Computed values

r2SCAN meta-GGA gives Cu2CdGeTe2S2 (No. 5) an average Bader volume per Cu atom of 15.5 Å^3, an average Bader volume per Cd atom of 21.7 Å^3, an average Bader volume per Ge atom of 17.5 Å^3, an average Bader volume per Te atom of 35.3 Å^3 and an average Bader volume per S atom of 25.2 Å^3.
r2SCAN meta-GGA gives Hf15In4Al (P4/mmm) a ρλ along the worst axis of 19.9 ×10⁻¹⁶ Ω m².
GGA-PBEsol predicts that the point defect Bi(Ge) (site 2 of 3) in IrGe4 (No. 152) (1 in 24) has a ΔE_sub of 0.74 eV.
r2SCAN meta-GGA predicts that NaBeAsO4 (No. 82) has a principal component of the electric field gradient at the oxygen site of 13.0 ×10²¹ V/m², a η of the EFG at O of 0.09, an absolute value of the nuclear quadrupole coupling constant of oxygen of 8.03 MHz and a highest O NQR frequency of 2.41 MHz.
r2SCAN meta-GGA gives Ag6SiO4(SeO4) (No. 141) an average on-site force constant of Ag of 86 N/m, an average on-site force constant of Si of 616 N/m, an average on-site force constant of Se of 887 N/m and an average on-site force constant of O of 244 N/m.
r2SCAN+SOC gives SrMg5Sb4 (No. 164) (remark: The undoped crystal's own electrons and holes change the coefficient by 10 μV/K or more up to 10¹⁸ per cm³ at 600 K and up to 10¹⁹ at 900 K, and the second set's often at heavier doping and lower temperature too. Those values hang on the gap, and on giving electrons and holes the same relaxation time. r2SCAN usually makes a gap too narrow. HSE06 gives these bands a gap of 0.71 eV) an intrinsic σ/τ along the a axis at 600 K of 0.011 ×10¹⁸ per Ω m s, an intrinsic σ/τ along the a axis at 900 K of 0.18 ×10¹⁸ per Ω m s, a c-axis electrical conductivity per relaxation time σ/τ of the undoped material at 600 K of 0.011 ×10¹⁸ per Ω m s and a c-axis electrical conductivity per relaxation time σ/τ of the undoped material at 900 K of 0.13 ×10¹⁸ per Ω m s.
r2SCAN meta-GGA gives RhAsS (No. 198) an energy above the convex hull of 7 meV/atom, a cohesive energy per atom of 4.49 eV atom⁻¹ and a ρ of 7.12 g/cc. As measured, RhAsS (pyrite-type derivative) has a density of 7.22 g/cm³ (298 K, X-ray density).
r2SCAN+rVV10 gives BiInSe2 (R3m) an energy above the convex hull of 115 meV/atom, a cohesive energy per atom of 3.05 eV atom⁻¹, a ρ of 6.84 g/cc and a spin-orbit-corrected formation energy per atom of -0.344 eV atom⁻¹.
r2SCAN+rVV10 gives RbKPb2Bi2 (No. 44) a reflectance at 450 nm of 70 %, a reflectance at 550 nm of 74 %, a reflectance at 633 nm of 76 % and a reflectance at 650 nm of 76 %.
r2SCAN meta-GGA predicts that FeGa (R-3m) has a volume of 13.3 A^3/atom. Experiment gives it a volume of 13.33 Å³/atom (diffraction).
r2SCAN meta-GGA predicts that Ti5Mn7 (P-3m1) has a ρ of 6.02 g/cc, a cohesive energy per atom of 3.93 eV atom⁻¹ and a N(EF) of 0.65 per eV per atom.
r2SCAN+U gives Na2PbUF8 (No. 47) a U spin moment magnitude (with SOC) of 1.60 Bohr magnetons.